First-principles data

compound & space group & case & functional & remark & atomic volume [Å^3/atom] & expt. \\
\hline
hexagonal Hf1 N2 W1 & P$\bar{6}$ & (10$\bar{1}$0) plane strained biaxially by +0.8% & MACE-MPA-0 (machine-learned potential) & - & 12 & - \\
rhombohedral Bi6 O12 Te1 & R$\bar{3}$ & - & r2SCAN & - & 16 & - \\
O3-sodium ferrite & - & - & PBEsol & not the ground state & 10 & NaFeO2 (Pna21): volume 13.60 Å³/atom (diffraction) \\
trigonal Cu2 Hf3 Pt1 & P$\bar{3}$m1 & - & r2SCAN & - & 17 & - \\